At the vdW-DF3-opt1 level, VGe2 in I4/mmm shows a volume of 14.4 Å³/atom.
At the r2SCAN with HSE06 band edges level, a vacancy on the Zr sublattice in O₁₂Pb₄Ti₃Zr in No. 107 (in the growth that favours it most) (remark: further charges may be stable) shows a formation energy with Fermi level at valence band top (charge 0) of 4.69 eV, a formation energy with Fermi level at valence band top (charge -1) of 5.23 eV, a formation energy with Fermi level at valence band top (charge -2) of 6.10 eV and a formation energy with Fermi level at valence band top (charge -4) of 6.67 eV.
At the DFT (r2SCAN) level, Ni₃PtSi₄ in No. 11 shows a rms displacement along one axis at 298 K (Ni) of 0.069 Å, a rms displacement along one axis at 298 K (Pt) of 0.062 Å and a rms displacement along one axis at 298 K (Si) of 0.071 Å.
At the r2SCAN+rVV10 level, I₂La₂O₄Si in No. 2 shows a bulk modulus of 30 GPa.
At the DFT (r2SCAN) level, CaSn in I4/mmm shows a field gradient Vzz (Sn) of -17.7 ×10²¹ V/m² and a field gradient's asymmetry (Sn) of 0.31.
At the r2SCAN+rVV10 level, In2O3 in Cmc21 (+1.5% biaxial strain in the (001) plane) shows a volume of 19.0 Å³/atom. Experiment gives unstrained In2O3 (R-3c) a volume of 12.61 Å³/atom (diffraction).
According to DFT (r2SCAN), BeF₄Sr in No. 14 has a distance to the next valence band of 0.00 eV.
At the DFT (r2SCAN) level, Al₃Cu₂Fe in No. 123 shows a largest spin moment within a sphere of 0.89 μB.
According to r2SCAN+rVV10, O₃Sn₂ in No. 148 has a volume of 16.8 Å³/atom.
At the DFT (r2SCAN) level, Li₂S₆UV₂ in No. 12 shows a mean Bader basin volume (Li) of 3.7 Å³, a mean Bader basin volume (U) of 18.1 Å³, a mean Bader basin volume (V) of 10.1 Å³ and a mean Bader basin volume (S) of 27.1 Å³.
According to DFT (r2SCAN), In₆Mg₅Sn in No. 71 has a colour CIELAB (L*) of 94, a colour CIELAB (a*) of 0.00, a colour CIELAB (b*) of 0.00 and a colour CIELAB (C*) of 0.00.
According to DFT (r2SCAN), a vacancy on the Si sublattice neighboring O incorporated on the C sublattice in 3C-CSi has a transition level above valence band (+1/0) of 0.74 eV and a transition level above valence band (0/-1) of 1.80 eV.
At the r2SCAN+U level, CaO₆W₂ in No. 12 shows a vibrational free energy (50 K) of 68 meV/atom, a vibrational free energy (100 K) of 66 meV/atom, a vibrational free energy (200 K) of 56 meV/atom, a vibrational free energy (298 K) of 39 meV/atom, a vibrational free energy (600 K) of -48 meV/atom and a vibrational free energy (1000 K) of -219 meV/atom.
According to DFT (r2SCAN), Al₄Ga₂O₉ (10-11) in No. 165 (terminated by 3 O over GaAl₂) has an outer atoms move out from slab middle (O) of 0.13 Å.
At the DFT (r2SCAN) level, Ag₈Al in No. 162 shows a density of 9.64 g/cm³, an energy above competing phases of 20 meV/atom, a cohesive energy of 2.96 eV/atom and a states at Fermi level of 0.28 per eV per atom.
At the DFT (r2SCAN) level, Cr2N in P21/c shows a largest atomic moment of 2.11 μB, a magnetisation of 0.00 T, a size of the spin polarisation at Fermi level of 0.00 % and a lead of parallel spins over the best other order of -303 meV per magnetic atom.
At the PBEsol+DMFT level, AsFeIr in No. 189 (on the lattice of FeCoAs) shows a largest lasting moment of a d shell in the paramagnet of 1.454 μB, a largest instantaneous moment of a d shell of 2.091 μB and a mass enhancement of the quasiparticles of 3.044.
According to DFT (r2SCAN), ZrFeCoSn in F-43m has a states at the Fermi level of 0.34 per eV per atom.
According to DFT (r2SCAN), BeK₂O₂ (010) in No. 14 (8.6 Å film) has a surface electron affinity of 1.07 eV.
According to DFT (r2SCAN), PtInBi in F-43m has a unscreened plasma energy of free electrons of 5.74 eV, a lowest plasmon of 12.47 eV, a plasmonic quality −ε1/ε2 at 633 nm of 0.09, a sunlight absorbed by an opaque piece of 37 %, a daylight through a 10 nm film of 20 % and a mean interband ε2 from 800 to 2500 nm of 31.
According to DFT (r2SCAN), CsCmMo₂O₈ in No. 49 has a nearest neighbours (Mo–O) of 1.72 Å, a nearest neighbours (Cm–O) of 2.37 Å and a nearest neighbours (Cs–O) of 3.13 Å.
At the DFT (r2SCAN) level, the (011) surface of Y3TaO7 in Cmcm (ending in O over 2 O) shows a surface energy of 1.02 J/m2.
According to r2SCAN+U+rVV10, Br₆SnV₂ in No. 12 has a net moment of 0.00 μB/atom.
According to mBEEF, MgSe₃TeZn₃ in No. 160 has a hole mass (harmonic mean over directions) of 0.322 m_e.
According to r2SCAN+rVV10, CdRb₂Te₄U in No. 10 has a field gradient Vzz (Cd) of 7.18 ×10²¹ V/m² and a field gradient's asymmetry (Cd) of 0.22.
At the DFT (r2SCAN) level, CoSi in No. 62 shows a nearest neighbours (Co–Si) of 2.27 Å.
According to DFT (r2SCAN), AlNiPt in No. 107 has a mean Bader charge (Ni) of -0.80 e, a mean Bader charge (Pt) of -1.31 e and a mean Bader charge (Al) of 2.11 e.
At the HSEsol level, ordered Al₄.₅In₁.₅N in No. 164 shows a volume of 17.1 Å³/atom.
At the DFT (r2SCAN) level, CuInSn₂ in No. 160 shows a unscreened plasma energy of free electrons of 6.81 eV, a least unscreened plasma energy over polarisations of 6.25 eV, a lowest plasmon of 12.65 eV, a plasmonic quality −ε1/ε2 at 633 nm of 1.1, a sunlight absorbed by an opaque piece of 22 % and a daylight through a 10 nm film of 18 %.
At the r2SCAN with spin–orbit coupling level, CoNbO₆Ti in No. 102 shows a valence spin splitting of 0.00 meV and a conduction spin splitting of 0.00 meV.
At the PBEsol+SOC level, MnRh₆Ta in No. 123 shows a net moment of 0.35 μB/atom.
At the r2SCAN+D3(BJ) level, S₆Sn₂Zr in No. 12 shows a lowest optical phonon at the zone centre (negative if imaginary) of 36.25 cm⁻¹.